Calculated properties

La$_4$RuIn$_{12}$ (#229) was studied in DFT (r2SCAN), where its La 5d PDOS at E$_F$ (states/eV/La atom) equals 0.70, its La 4f PDOS at E$_F$ (states/eV/La atom) equals 0.12, its Ru 4d PDOS at E$_F$ (states/eV/Ru atom) equals 1.66, its In 5s PDOS at E$_F$ (states/eV/In atom) equals 0.059 and its In 5p PDOS at E$_F$ (states/eV/In atom) equals 0.36.
Within r2SCAN+rVV10, a TaN(100) contact to α-In$_2$Se$_3$ monolayer (octahedral In down) (remark: the sheet didn't stay whole) is found to have an interfacial spacing of 2.548 angstrom, a work function Φ of the contact of 3.145 eV and a sheet-induced vacuum level shift of 1.203 eV.
ThPSe (#129) was studied in DFT (r2SCAN), where its reflectance at 450 nm equals 30 %, its reflectance at 550 nm equals 25 %, its reflectance at 633 nm equals 22 % and its reflectance at 650 nm equals 23 %.
Within r2SCAN + spin-orbit coupling, holes in the valence band of monoclinic potassium hexachlorotellurate is found to have a Seebeck coefficient (1e+18 cm⁻³ doping, 900 K) of 767 uV/K, a Seebeck coefficient (1e+19 cm⁻³ doping, 900 K) of 568 uV/K, a Seebeck coefficient (1e+20 cm⁻³ doping, 900 K) of 370 uV/K and a Seebeck coefficient (1e+21 cm⁻³ doping, 900 K) of 168 uV/K.
Within r2SCAN+U+rVV10, Cr(NH3)4(OH)Cl2·2H2O (P-1) is found to have a V/N of 8.6 Å^3/atom. Measurements on CrH17N4Cl2O3 (P21/c) find a volume of 9.15 Å³/atom (diffraction).
Within r2SCAN+rVV10 with HSE06 band edges, Y on Sr's site in rock-salt SrTe (Fm-3m) (in the growth that favours it most) (remark: further charges may be stable) is found to have a formation energy with the Fermi level at midgap of -0.60 eV.
Within HSE06 + spin-orbit coupling, free carriers (electrons) in K$_2$SnAs$_2$S$_6$ (#147) is found to have a max. power factor/τ (T = 300 K) of 3.1 ×10¹⁰ W/(m K² s), a max. power factor/τ (T = 600 K) of 8.6 ×10¹⁰ W/(m K² s) and a max. power factor/τ (T = 900 K) of 15 ×10¹⁰ W/(m K² s).
Within DFT (r2SCAN), CaMgTi2O6 (R3) (remark: signs depend on the cell's orientation) is found to have a piezoelectric stress coefficient e$_{11}$ of 0.49 C/m², a piezoelectric stress coefficient e$_{14}$ of 0.02 C/m², a piezoelectric stress coefficient e$_{15}$ of -0.16 C/m², a piezoelectric stress coefficient e$_{22}$ of -0.08 C/m², a piezoelectric stress coefficient e$_{31}$ of -0.26 C/m² and a piezoelectric stress coefficient e$_{33}$ of -0.80 C/m².
InGaSe2 (P3m1) (at 2 GPa) was studied in r2SCAN+D4, where its calculated band gap E$_g$ equals 0.90 eV.
Within DFT (PBEsol), MoWAl (Fmm2) is found to have an electronic DOS in a window of about ±0.2 eV centered on the Fermi energy of 0.754 states/eV per atom, a Voigt–Reuss–Hill shear modulus of 92.02 GPa, an aggregate Young's modulus Y (VRH) of 241.5 GPa, a ν$_H$ of 0.312, a longitudinal sound velocity v$_l$ (polycrystalline) of 5.508 km s⁻¹ and a transverse sound velocity v$_t$ of the polycrystalline aggregate of 2.879 km s⁻¹.
V$_2$CS$_2$ (#166) was studied in r2SCAN+rVV10, where its average Bader volume of V equals 7.9 Å3, its average Bader volume of C equals 11.0 Å3 and its average Bader volume of S equals 20.9 Å3.
Within hybrid DFT (HSE06), holes in the valence band of B1 dysprosium arsenide is found to have a Seebeck coefficient (1e+18 cm⁻³ doping, 300 K) of -6 uV/K, a Seebeck coefficient (1e+19 cm⁻³ doping, 300 K) of -6 uV/K, a Seebeck coefficient (1e+20 cm⁻³ doping, 300 K) of -5 uV/K and a Seebeck coefficient (1e+21 cm⁻³ doping, 300 K) of 14 uV/K.